compound, space group, system, functional, remark, result, experiment
Ga7Zn5Sr, Imm2, -, r2SCAN, -, dNN(Zn–Zn) 2.64 Å; dNN(Ga–Ga) 2.65 Å; Zn–Ga nearest-neighbor distance 2.67 Å; Sr–Ga nearest-neighbor distance 3.21 Å, -
Tl3CsBr4, Cmmm, -, r2SCAN+rVV10, -, "hole mass parallel to the c-axis 0.52 m0; hole effective mass along the b axis 0.52 m0; a-axis hole mass mh,a 0.53 m0", -
CoLa4Sb2, I4/mmm, -, r2SCAN+rVV10, -, orbital-resolved DOS at EF for La 5d (eV⁻¹ per La atom) 0.98; orbital-resolved DOS at EF for La 4f (eV⁻¹ per La atom) 0.092; orbital-resolved DOS at EF for Co 3d (eV⁻¹ per Co atom) 0.24; orbital-resolved DOS at EF for Sb 5s (eV⁻¹ per Sb atom) 0.006; orbital-resolved DOS at EF for Sb 5p (eV⁻¹ per Sb atom) 0.11, -
In2PdGeTe5, P3m1, -, r2SCAN+rVV10, -, volume 30.2 Å³/atom, -
PbCsPO4, Pnma, temperature: 300 K, r2SCAN, -, lattice heat conductivity 0.76 W m⁻¹ K⁻¹; isotope-pure lattice thermal conductivity (LTC) 0.76 W m⁻¹ K⁻¹; phonon thermal conductivity for a grain size of 100 nm 0.70 W m⁻¹ K⁻¹; phononic thermal diffusivity 0.45 mm²/s; isochoric volumetric heat capacity 1.69 MJ/(m³ K), -
melt-quenched amorphous (SiO2)0.695(Al2O3)0.198(TiO2)0.108, -, -, r2SCAN+rVV10, a learned potential made the glass; this method failed its lab check; its conductivities tend to be low, "thermal conductivity (Allen-Feldman, 600 K) 1.12 W m⁻¹ K⁻¹", -
In7P3As3Sb, Imm2, +2.25% shear strain between [100] and [001], r2SCAN, -, mean NN distance 2.609 Å; shortest As–neighbor distance in the first coordination shell 2.629 Å; maximum distance from As to its first-shell neighbors 2.652 Å, -
PrPbO2Cl, P2_1/m, -, HSE06, 4f levels left out, calculated VBM–CBM gap 4.08 eV, -
ordered BaTe0.5Se2.5, Cm, mobile electrons, r2SCAN + spin-orbit coupling, "The undoped crystal's own electrons and holes change the coefficient by 10 μV/K or more up to 10¹⁸ per cm³ at 600 K and up to 10¹⁹ at 900 K, and the second set's often at heavier doping and lower temperature too. Those values hang on the gap, and on giving electrons and holes the same relaxation time. r2SCAN usually makes a gap too narrow. HSE06 gives these bands a gap of 0.99 eV", maximum PF/τ at 300 K 24 ×10¹⁰ W/(m K² s); maximum PF/τ at 600 K 66 ×10¹⁰ W/(m K² s); maximum PF/τ at 900 K 110 ×10¹⁰ W/(m K² s), -
SnLi4Sb2, R-3m, -, r2SCAN, -, calculated lowest direct energy gap with spin–orbit effects 0.78 eV, -
CuBaTeF, P4/nmm, -, r2SCAN + spin-orbit coupling, "The undoped crystal's own electrons and holes change the coefficient by 10 μV/K or more up to 10¹⁸ per cm³ at 900 K, and the second set's often at heavier doping and lower temperature too. Those values hang on the gap, and on giving electrons and holes the same relaxation time. r2SCAN usually makes a gap too narrow. HSE06 gives these bands a gap of 1.72 eV", "S (undoped, 600 K) -370 μV K⁻¹; S (undoped, 900 K) -284 μV K⁻¹", -
Au3V, P4/mmm, -, r2SCAN, -, average QTAIM charge of V 1.17 e; average QTAIM charge of Au -0.39 e, -
CaV4O20P4, P-1, -, r2SCAN+U, -, bulk modulus divided by modulus of rigidity 1.58; longitudinal elastic wave velocity (vl) 7.86 km s⁻¹; transverse sound velocity 4.60 km s⁻¹; vm 5.10 km s⁻¹; Debye characteristic temperature 670 K; minimum lattice thermal conductivity κ_min 1.8 W m⁻¹ K⁻¹, -
NiAs-type palladium monotelluride, -, -, r2SCAN, -, electron-phonon interaction constant λel-ph 0.80; partial λ of the lowest three phonon branches relative to λ_tot 47 %; Tc 4.0 K; superconducting critical temperature Tc (anisotropic calculation) 4.2 K; superconducting transition temperature from the McMillan formula 4.2 K; Tc^AD 4.4 K, "electron–phonon coupling constant = 0.7 (polycrystal, by McMillan's formula, McMillan formula from Tc and a Debye temperature of 200 K), superconducting temperature = 3.85 K (NiAs type, depends on preparation and exact stoichiometry)"
Ru3Co2, P-3m1, "(10-10) surface, 4.6 Å film", PBEsol, -, work function φ 4.93 eV, -
Al4BeRh5, P4/mmm, (105) facet, r2SCAN, -, surface energy per unit area 2.23 J m⁻², -